{"compound": "cubic perovskite KTaO3", "system": "(001) plane strained biaxially by -3.6%", "method": "CHGNet 0.3.0 (machine-learned potential)", "volume [Å³/atom]": 12.4, "expt.": "unstrained KTaO3 (Pm-3m): volume 12.69 Å³/atom (298 K, diffraction)"}
{"compound": "Mg2ScRuO6", "space_group": "C2", "method": "r²SCAN", "formation energy [eV/atom]": -2.51}
{"compound": "ordered Sc0.5Al0.5N", "space_group": "P3m1, trigonal", "system": "(0001) plane strained biaxially by +2.4%", "method": "GGA-PBEsol", "lowest optical phonon at the zone centre (negative if imaginary) [cm⁻¹]": 233.5, "mean lattice thermal conductivity at 300 K [W/(m K)]": 58.06, "lattice thermal conductivity across the c axis at 300 K [W/(m K)]": 57.84, "lattice thermal conductivity along the c axis at 300 K [W/(m K)]": 58.52, "mean lattice thermal conductivity at 300 K with a single isotope of each element [W/(m K)]": 58.09}
{"compound": "Mg4Ag3AuSb4", "space_group": "P-43m", "method": "GGA-PBEsol", "bulk modulus [GPa]": 70}
{"compound": "Ba3Ni4P4H2", "space_group": "P4mm", "method": "r²SCAN", "spin polarisation of the current, negative for the minority spin [%]": 0.0, "lowest plasma frequency of any direction [eV]": 0.31, "highest plasma frequency of any direction [eV]": 4.81, "resistivity times mean free path [10⁻¹⁶ Ω m²]": 15.1, "resistivity times mean free path, along the best axis [10⁻¹⁶ Ω m²]": 10.1, "resistivity times mean free path, along the worst axis [10⁻¹⁶ Ω m²]": 959.8}
{"compound": "iron nickel silicide (FeNiSi)", "space_group": "P-62m, hexagonal", "method": "r²SCAN", "volume [Å³/atom]": 11.5}
{"compound": "CaTl5PbH", "space_group": "P4/nmm", "system": "wavelength: 633, thickness: 10", "method": "r²SCAN+rVV10, from the optical spectrum", "plasma energy of the free electrons [eV]": 4.78}
{"compound": "magnesium palladium oxide (Mg3Pd5O12)", "space_group": "Immm, orthorhombic", "method": "r²SCAN", "magnetic moment [μB/atom]": 0.00}
{"compound": "LuOI", "space_group": "P4/nmm, tetragonal", "method": "DD-RSH-CAM with spin-orbit coupling", "calculated band gap [eV]": 4.75}
{"compound": "NiCr2Se2S2", "space_group": "C2/m, monoclinic", "method": "HSE06", "calculated band gap [eV]": 1.31}
{"compound": "TiMo2", "space_group": "I4/mmm", "method": "PET-OMat-S (machine-learned potential)", "lowest optical phonon at the zone centre (negative if imaginary) [cm⁻¹]": 203.9}
{"compound": "intermetallic TiMoCo6", "space_group": "P-6m2, hexagonal", "method": "SevenNet-l3i5 (machine-learned potential)", "lowest optical phonon at the zone centre (negative if imaginary) [cm⁻¹]": 78.57}